Simulation summary

Ti2PtC in R-3m, #166; r²SCAN (remark: metallic, and in good metals electrons carry most of the heat); ratio of bulk modulus to shear modulus: 2.28; vl: 5.89 km/s; S-wave velocity VS: 3.10 km/s; average sound velocity: 3.46 km/s; θ_Debye: 438 K; minimum lattice contribution to the thermal conductivity: 1.2 W/m-K
CaNi5 in P6/mmm; r²SCAN (remark: metallic, and in good metals electrons carry most of the heat); ratio of bulk modulus to shear modulus: 1.95; vl: 5.83 km/s; S-wave velocity VS: 3.22 km/s; average sound velocity: 3.59 km/s; θ_Debye: 450 K; minimum lattice contribution to the thermal conductivity: 1.2 W/m-K
rutile-type silicon(IV) oxide; r²SCAN; ratio of bulk modulus to shear modulus: 1.37; vl: 12.0 km/s; S-wave velocity VS: 7.28 km/s; average sound velocity: 8.04 km/s; θ_Debye: 1208 K; minimum lattice contribution to the thermal conductivity: 3.8 W/m-K; vs experiment: longitudinal speed of sound 11.7 km/s (stishovite, 298 K, isotropic average from elastic moduli), transverse speed of sound 6.898 km/s (stishovite, 298 K, ultrasonic pulse), mean speed of sound 7.864 km/s (measured elastic constants), Debye temperature 1217 K (stishovite, 298 K, from elastic constants, from room-temperature elastic moduli)
Ir3Zn7 in C2/m; r²SCAN (remark: metallic, and in good metals electrons carry most of the heat); ratio of bulk modulus to shear modulus: 2.68; vl: 4.56 km/s; S-wave velocity VS: 2.27 km/s; average sound velocity: 2.55 km/s; θ_Debye: 318 K; minimum lattice contribution to the thermal conductivity: 0.89 W/m-K
Gd2Tl in P63/mmc, #194; r²SCAN (remark: metallic, and in good metals electrons carry most of the heat); ratio of bulk modulus to shear modulus: 2.02; vl: 3.01 km/s; S-wave velocity VS: 1.64 km/s; average sound velocity: 1.83 km/s; θ_Debye: 177 K; minimum lattice contribution to the thermal conductivity: 0.37 W/m-K
Sc5As2S in Pnma, #62; r²SCAN (remark: metallic, and in good metals electrons carry most of the heat); ratio of bulk modulus to shear modulus: 1.81; vl: 6.10 km/s; S-wave velocity VS: 3.44 km/s; average sound velocity: 3.82 km/s; θ_Debye: 427 K; minimum lattice contribution to the thermal conductivity: 1.0 W/m-K
ordered SrIn0.5Al3.5 in P-4m2, #115; r²SCAN (remark: metallic, and in good metals electrons carry most of the heat); ratio of bulk modulus to shear modulus: 1.83; vl: 5.28 km/s; S-wave velocity VS: 2.97 km/s; average sound velocity: 3.30 km/s; θ_Debye: 345 K; minimum lattice contribution to the thermal conductivity: 0.77 W/m-K
NH4VO2(SO4)·3H2O in P21, #4; r2SCAN+rVV10; ratio of bulk modulus to shear modulus: 1.70; vl: 5.50 km/s; S-wave velocity VS: 3.16 km/s; average sound velocity: 3.51 km/s; θ_Debye: 511 K; minimum lattice contribution to the thermal conductivity: 1.6 W/m-K
Mn2CoAl3 in P4/mmm, #123; r²SCAN (remark: metallic, and in good metals electrons carry most of the heat); ratio of bulk modulus to shear modulus: 1.06; vl: 6.53 km/s; S-wave velocity VS: 4.22 km/s; average sound velocity: 4.63 km/s; θ_Debye: 587 K; minimum lattice contribution to the thermal conductivity: 1.5 W/m-K
Pd2InGe in P21/m, #11; r²SCAN (remark: metallic, and in good metals electrons carry most of the heat); ratio of bulk modulus to shear modulus: 3.94; vl: 4.13 km/s; S-wave velocity VS: 1.80 km/s; average sound velocity: 2.03 km/s; θ_Debye: 230 K; minimum lattice contribution to the thermal conductivity: 0.62 W/m-K
Ca4Ag2Ge in R-3m, #166; r²SCAN (remark: metallic, and in good metals electrons carry most of the heat); ratio of bulk modulus to shear modulus: 1.66; vl: 4.01 km/s; S-wave velocity VS: 2.32 km/s; average sound velocity: 2.58 km/s; θ_Debye: 254 K; minimum lattice contribution to the thermal conductivity: 0.53 W/m-K
Ta2NbTe6 in C2/m, #12; r2SCAN+rVV10 (remark: metallic, and in good metals electrons carry most of the heat); ratio of bulk modulus to shear modulus: 1.53; vl: 3.00 km/s; S-wave velocity VS: 1.77 km/s; average sound velocity: 1.96 km/s; θ_Debye: 195 K; minimum lattice contribution to the thermal conductivity: 0.41 W/m-K
Rb3Mg2Cl7 in I4/mmm, #139; r2SCAN+rVV10; ratio of bulk modulus to shear modulus: 2.16; vl: 4.11 km/s; S-wave velocity VS: 2.20 km/s; average sound velocity: 2.45 km/s; θ_Debye: 245 K; minimum lattice contribution to the thermal conductivity: 0.53 W/m-K
CuIn2Se2S2 in C2; r2SCAN+rVV10 (remark: metallic, and in good metals electrons carry most of the heat); ratio of bulk modulus to shear modulus: 3.70; vl: 3.23 km/s; S-wave velocity VS: 1.44 km/s; average sound velocity: 1.62 km/s; θ_Debye: 167 K; minimum lattice contribution to the thermal conductivity: 0.41 W/m-K
La2Ta2O7F2 in C2/m; r²SCAN; ratio of bulk modulus to shear modulus: 2.45; vl: 5.38 km/s; S-wave velocity VS: 2.76 km/s; average sound velocity: 3.10 km/s; θ_Debye: 380 K; minimum lattice contribution to the thermal conductivity: 1.0 W/m-K
BaPt5Ge2 in Immm; r²SCAN (remark: metallic, and in good metals electrons carry most of the heat); ratio of bulk modulus to shear modulus: 2.55; vl: 3.93 km/s; S-wave velocity VS: 2.00 km/s; average sound velocity: 2.24 km/s; θ_Debye: 252 K; minimum lattice contribution to the thermal conductivity: 0.63 W/m-K